Calculated properties

r2SCAN run on Mg₅SSe₄ (Immm, No. 71) finished: softest optical mode frequency at q = 0 (negative if unstable) = 95.35 1/cm, average lattice thermal conductivity at 300 K = 6.227 W/mK, Tr(κ_L)/3 at 300 K with zero isotopic mass variance = 6.323 W/mK
r2SCAN+rVV10 with HSE06 band edges run on SrSb₂O₆(101̄1)/rhombohedral Al₂O₃(011̄2) junction finished: E_v(SrSb₂O₆) - E_v(Al₂O₃) = -0.292 eV, E_c(SrSb₂O₆) - E_c(Al₂O₃) = -3.63 eV
r2SCAN run on CsCl-type nickel monoaluminide finished: modulus of rigidity = 84.3 GPa, Young's modulus E = 218 GPa [expt.: shear modulus = 71.5 GPa (B2, 298 K), Young's modulus = 188 GPa (B2, polycrystal, 298 K, stoichiometric)]
r2SCAN run on Ag₂Cr₂TiSe₆ (P3̄1m, No. 162) finished: m* of holes parallel to the (001) plane = 0.33 mₑ, hole effective mass along the c axis = 0.95 mₑ
r2SCAN+rVV10 run on a-Hf₀.₆₅Al₀.₂₁Nb₀.₁₄O₁.₉₆₅ (remark: a learned potential made the glass) finished: volumetric mass density = 7.665 g/cm³, elastic modulus = 128 GPa, average coordination number of the cations = 5.95, average bond length = 2.037 Å, energy of formation = -3.49 eV/atom
SevenNet-0 (machine-learned potential) run on Ba₂IrNiO₆ (I4/mmm, No. 139), keeping the Sr₂IrNiO₆ lattice finished: softest optical mode frequency at q = 0 (negative if unstable) = 95.93 1/cm
r2SCAN+rVV10 run on La₂AgGaSe₅ (Cmc2₁, No. 36) finished: shortest Ga–Se bond length = 2.40 Å, shortest Ag–Se bond length = 2.63 Å, shortest La–Se bond length = 2.94 Å
HSE06 run on LaTiO₃ (lanthanum titanium trioxide) (R3̄c, No. 167) finished: max abs(m) in Ti atomic spheres = 0.65 μB [expt.: LaTiO3 (Pnma): ordered moment = 0.57 μB (for Ti, at a low temperature, by neutron diffraction, on a powder)]
r2SCAN run on half-Heusler MgPdSb (F4̄3m, No. 216) finished: electron-phonon resistivity at 300 K = 10 μΩ cm
r2SCAN run on double perovskite Sr₂InSbO₆ finished: 46 component of the elastic stiffness tensor in Voigt notation = 1.6 GPa
r2SCAN with HSE06 band edges run on TiZn2 on AlGaN2(0001) (remark: this method failed its lab check) finished: Schottky barrier height for electrons = 1.01 eV, Schottky barrier height for holes = 3.17 eV
r2SCAN+rVV10 run on CsTl₂Fe₃O₆ (P2₁, No. 4) finished: formation energy = -1.5 eV/atom